First-principles data

At the DFT-PBEsol level, orthorhombic W$_3$Mo$_2$Ni (Amm2, #38) shows an average volume per atom of 14.8 Å³ per atom.

As measured, Lu2WO6 (P2/c) has a volume of 11.96 Å³/atom (300 K, diffraction). At the DFT-r2SCAN level, trigonal Lu$_2$WO$_6$ (P321, #150) shows an average volume per atom of 13.0 Å³ per atom.

At the r2SCAN+rVV10 level, orthorhombic CuMoTe$_2$S$_6$ (Pca2$_1$, #29) shows an average volume per atom of 21.1 Å³ per atom.

At the MACE-MPA-0 (machine-learned potential) level, orthorhombic Ta$_2$WTiC$_4$ (Cmmm, #65) shows an average volume per atom of 10.7 Å³ per atom.